IrSbTe(001) (P2₁3, #198), 12.8-Å-thick slab by vdW-DF-cx -> calculated minimum direct energy gap 0.400 eV
In₂ZnS₂Se₂ (P1, #1), at 6 GPa by PBEsol -> calculated minimum direct energy gap 1.119 eV
SnGeSSe₃ (P2₁/m, #11), +4.5% (100) biaxial strain, out-of-plane dimension fixed by HSE06+D3 -> calculated minimum direct energy gap 1.246 eV, elastic strain energy 43.18 meV/atom, average in-plane stress (tensile positive) 5.728 GPa
Si₃C₄ (C2/m, #12) by HSE06 -> calculated minimum direct energy gap 2.429 eV
SnPb₃SeTe₃ (P4/mmm, #123), +2% (001) biaxial strain by optB88-vdW (remark: doubtful: the gap is so narrow that the bands may be crossed or inverted) -> calculated minimum direct energy gap 0.129 eV
AsTe₂ (C2/m, #12), [100] axis strained uniaxially by -3% by HSE06+D3(BJ) (remark: doubtful: the k-points may have missed a band edge, or a crossing of bands) -> calculated minimum direct energy gap 0.765 eV
MgZnO2 (Pmc21) by HSE06 -> calculated minimum direct energy gap 3.845 eV; vs measured: MgZnO2 (alloy, P63mc): band gap = 4.5 eV (film)
indium orthovanadate-III, shear strain of +1.5% between the [010] and [001] directions by GW (G0W0 from r²SCAN) -> calculated minimum direct energy gap 5.482 eV